Simulation summary

Y₂ZnSi (P2₁/m) was studied in r²SCAN, where its Curie–Weiss temperature equals 123 K.
Mn₃InGaAs₄ (Pm) was studied in r²SCAN+rVV10 (remark: the magnetic order is undecided), where its largest atom-resolved magnetic moment equals 3.85 Bohr magnetons, its saturation magnetization equals 0.73 T, its abs(P(E_F)) equals 9 % and its E(lowest non-FM order) − E(FM) equals 0.0 meV per magnetic atom.
Within r²SCAN+rVV10 with HSE06 band edges, Ba replacing K (Ba_K) in antifluorite potassium hexachloroplatinate(IV) (remark: further charges may be stable) is found to have a ZPL position for hole capture by a center of charge 0 of 2.15 eV, a Franck–Condon shift for hole capture at charge 0 of 0.94 eV, a mean phonon energy of the q → q + 1 hole-capture transition with q = 0 of 27 meV, a lower bound on the HR factor for hole capture at charge 0 of 35.1, a classical energy barrier for hole capture by multiphonon emission at charge 0 of 0.40 eV and a PL band maximum ħω_max for radiative capture of a VBM hole in charge state 0 of 1.22 eV.
Within the bands' velocities (r²SCAN, with PBEsol's spin-orbit correction), Hf₃ZrC₂ (R-3m) is found to have a r2SCAN plasma energy including any spin-orbit correction of 3.51 eV.
Interstitial Li (Liᵢ) in beta-tellurium dioxide (in the growth regime where the defect forms most readily) was studied in r²SCAN+rVV10 with HSE06 band edges (remark: further charges may be stable), where its E_form at the VBM (q = +1) equals -1.23 eV and its E_form at the VBM (q = 0) equals 1.72 eV.
Ca₂Pd₄Sn₃Ge (P-4m2) was studied in r²SCAN, where its elastic constant C11 equals 107 GPa, its elastic constant C12 equals 60.3 GPa, its elastic constant C13 equals 86.6 GPa, its elastic constant C33 equals 119 GPa, its elastic constant C44 equals 16.6 GPa and its elastic constant C66 equals 16.5 GPa.
NiGaAl4 (I41/amd) was studied in r²SCAN, where its ε_2 at 3 eV excluding the intraband (Drude) term equals 32 and its ε_2 at 5 eV excluding the intraband (Drude) term equals 7.3.
Within r²SCAN, Y₂PtGa₁₀ (I4/mmm) is found to have a N(E_F) of 0.21 per eV per atom.
Within r²SCAN+rVV10, a film of β′-NbRu(101) on orthorhombic Sb₂S₃(100) (remark: this method failed a lab check: work of separation) is found to have a work of separation W_sep of 3.01 J m⁻².
Si on the Zn site (Si_Zn) in wurtzite-stannite copper zinc silicon selenide was studied in HSE06 (remark: further charges may be stable), where its zero-phonon energy for electron capture at a centre of charge +1 equals 1.04 eV, its Franck-Condon shift d_FC for capture of an electron by a center of charge +1 equals 0.34 eV, its peak photon energy emitted if electron capture by the +1 charge state is radiative equals 0.69 eV and its PL band width W(300 K) for electron capture by the +1 state equals 0.33 eV.
Hg replacing Ga (Hg_Ga) (8-fold site) in Zr₅Ga₄ (P6₃/mcm) (1 out of 16) was studied in r²SCAN+SOC, where its substitutional energy equals 1.04 eV.
Within r²SCAN+rVV10, SrBi₂O₄ (C2/m) is found to have an averaged Sr self-IFC of 110 N/m, an averaged Bi self-IFC of 283 N/m and an averaged O self-IFC of 157 N/m.
Within HSE06 with spin-orbit coupling where it matters, averaged at 300 K, over all directions, MgBe₄Se₂S₃ (P3m1) is found to have a ⟨m_h*⟩ (HSE06) of 0.70 m₀.
BiScO3/Ba0.5Pb0.5Zr0.5Sn0.5O3 on Ba0.5Pb0.5Zr0.5Sn0.5O3(001) was studied in a dielectric-dependent hybrid + spin-orbit coupling (remark: this method failed a lab check: barrier for electrons), where its conduction band offset of Ba₀.₅Pb₀.₅Zr₀.₅Sn₀.₅O₃ with respect to BiScO₃ equals 0.751 eV.
Within a dielectric-dependent hybrid + spin-orbit coupling, β-Al0.75Ga1.25O3/β-Al1.25Ga0.75O3 on β-Al1.5Ga0.5O3(−201) is found to have a conduction band offset of β-Al₁.₂₅Ga₀.₇₅O₃ with respect to β-Al₀.₇₅Ga₁.₂₅O₃ of 0.491 eV, a computed band gap E_g of β-Al₀.₇₅Ga₁.₂₅O₃ of 6.10 eV and a computed band gap E_g of β-Al₁.₂₅Ga₀.₇₅O₃ of 6.75 eV.
GaCrWO₆ (P4₂nm) was studied in r²SCAN+U and HSE06, where its electronic contribution to the dielectric constant equals 5.18, its ionic permittivity equals 16.0, its refr. index equals 2.28, its birefringence equals 0.125, its normal-incidence reflectivity from ε_∞ equals 0.152 and its electronic polarizability equals 13.0 Å³ per formula unit.
spinel zinc silicate was studied in GGA-PBEsol, where its volume equals 9.7 Å³ per atom. In experiments on Zn2SiO4 (R-3), the volume is 12.46 Å³/atom (diffraction).
Within r²SCAN+rVV10, VS3 (P21/m) is found to have an intralayer electron effective mass of 0.74 m₀, a density of states effective mass for electrons of 2.4 m₀, a CB effective density of states at 300 K of 9.3e+19 cm^-3, a ΔE to next CB (same spin) of 0.02 eV, an effective mass of holes of 1.8 m₀ and a hole effective mass parallel to the layers of 2.1 m₀.
HfCr₂Ga₄ (I4/mmm) was studied in r²SCAN, where its principal EFG component V_zz at the Hf site equals 12.1 ×10²¹ V/m², its EFG asymmetry parameter η at the Hf site equals 0.00, its modulus of the hafnium nuclear quadrupole coupling e²Qq/h equals 983 MHz, its max. NQR freq. (Hf) equals 211 MHz, its principal EFG component V_zz at the Cr site equals -1.63 ×10²¹ V/m² and its EFG asymmetry parameter η at the Cr site equals 0.00.
Within r²SCAN, NbW₃C₃N (Pmm2) is found to have a room-temperature resistivity of 16.7 μΩ cm.
Within r²SCAN, MnPd₆Au (P4/mmm) is found to have a shear modulus of 51.1 GPa, a Young's modulus of 139 GPa, a Poisson's ratio ν of 0.36, a density ρ of 12.1 g/cm³, a modulus of hydrostatic compression of 169 GPa and a universal anisotropy index A^U of 1.1.
La₂Co (P-1) was studied in r²SCAN, where its first-neighbor distance r(La–Co) equals 2.45 angstrom.
Within rigid-ion Morse (force field), SnSiO₄ (I-4) (ε_biax = +1.5% in the (001) plane) (remark: doubtful) is found to have an energy relative to the unstrained structure of 1.880 meV per atom and a direction-averaged in-plane stress σ_ip (positive for tension) of 0.889 GPa.
trippkeite (copper(II) metaarsenite) was studied in r²SCAN, where its N_v at 300 K equals 6.1e+20 cm^-3, its VB1–VB2 splitting in the spin channel of the VBM equals 0.00 eV and its E_VBM − E_VBM(opposite spin) equals 0.05 eV.